DFT results

Q: What does r2SCAN+rVV10 give for Tl2LaP2S7 in C2/m?
A: The electron density-of-states effective mass is 2.0 m_0, the electron effective density of states (Nc) at 300 K is 6.9e+19 per cm³, the energy separation between the two lowest conduction bands is 0.11 eV, the hole effective mass is 1.2 m_0, the mh* (DOS) is 2.8 m_0 and the VB effective density of states at 300 K is 1.2e+20 per cm³.

Task: estimate the LAK result for Pb₂V₂O₁₁Se₂ in #2.
Answer: heat of formation -1.77 eV atom⁻¹

Task: estimate the hybrid DFT (HSE06) result for a pair made of a phosphorus monovacancy and substitutional oxygen on the phosphorus site in InP (remark: the host may rearrange around O_P–v_P(+2)).
Answer: metastable trap level Et − Ev (+1/+2) 0.78 eV and metastable trap depth Ec − Et (+1/+2) 0.57 eV

Task: estimate the DFT (r2SCAN) result for zircon-type ScAsO₄.
Answer: maximum phonon frequency 967 cm^-1, zone-center wavenumber νLO of the highest longitudinal mode 951 cm^-1, centroid of the phonon DOS 414 cm^-1, first-moment Debye temperature 793 K, largest frequency gap in the phonon band structure 242 cm^-1 and ZPVE 76.9 meV atom⁻¹

Task: estimate the r2SCAN+DMFT at 300 K with a fixed double counting and no 4f levels on trivalent Ce, paramagnetic result for CrCeB₄ in #55 (double counting: fixed, bands: r2scan, kelvin: 300).
Answer: PM-state E_gap (DMFT) 0.0 eV, DMFT long-time local moment along one axis in the paramagnetic state, maximum over sites 0.20 μB and largest DMFT instantaneous local moment m_inst along the spin quantisation axis 1.97 μB
When it is measured, the band gap is 0 eV (metallic, no gap).

Task: estimate the BEEF-vdW result for substitutional niobium on the chromium site (8-fold site) in Cr₅BSi₃ in #193 (1 in 20) (remark: doubtful).
Answer: net magnetic moment of the simulation cell (spin only) 9.313 μB

Q: What does DFT (r2SCAN) give for AgK₃ in #12 (spin-orbit: if heavy)?
A: The Allen-Dynes logarithmic average frequency ωln (r2SCAN, any SOC correction included) is 5.1 meV and the product λ⟨ω²⟩ of EPC constant and mean square phonon frequency is 10 meV².

Task: estimate the DFT (r2SCAN) result for CaAgTe2 in P1.
Answer: atomic volume 29.6 Å^3/atom

Q: What does BEEF-vdW give for BaLaRu2Ge2 in P4mm?
A: The average DOS within approximately ±0.2 eV of the Fermi level is 0.722 states/eV per atom.

Task: estimate the r2SCAN+rVV10 result for the Cu(111)/single-layer SnSe₂ junction.
Answer: Wad (unrelaxed) 1.81 J m⁻², equilibrium interlayer distance deq 2.06 Å, work function Φ of the contact 4.96 eV and ΔE_vac on adding the sheet 0.0514 eV

Q: What does r2SCAN + spin-orbit coupling give for Cr₂ZnSe₂S₂ in #216?
A: The m_orb(Se) for M ∥ a is 0.003 μB.

Q: What does SOGGA give for ε-InAu₃ (+1.5% biaxial strain in the (001) plane)?
A: The atomic volume is 17.8 Å^3/atom.
In experiments on unstrained InAu3 (Pmmn), the volume is 17.98 Å³/atom (diffraction).

Q: What does DFT (r2SCAN) give for rhombohedral Zn₃B₇O₁₃Cl boracite?
A: The largest component of the Pockels tensor is 0.84 pm/V, the maximum n³r is 4.36 pm/V and the maximum n³r/ε with ε along the applied field is 0.64 pm/V.

Task: estimate the DFT (r2SCAN) result for Fe₉ZrY₂ in #166.
Answer: stiffness matrix element C11 183 GPa, stiffness matrix element C12 73.7 GPa, stiffness matrix element C13 78.7 GPa, stiffness matrix element C33 224 GPa, stiffness matrix element C44 51.1 GPa and stiffness matrix element C14 3.9 GPa

Task: estimate the r2SCAN+U result for PaCrRa₂O₆ in #225.
Answer: E_above_hull 0.0 meV atom⁻¹, mass per unit volume 9.13 g/cc and ΔHf (incl. SOC) -3.282 eV atom⁻¹

Task: estimate the DFT (r2SCAN) result for Mg₂C₃ in #12.
Answer: stiffness matrix element C11 179 GPa, stiffness matrix element C12 74.7 GPa, stiffness matrix element C13 106 GPa, stiffness matrix element C22 182 GPa, stiffness matrix element C23 54.9 GPa and stiffness matrix element C33 250 GPa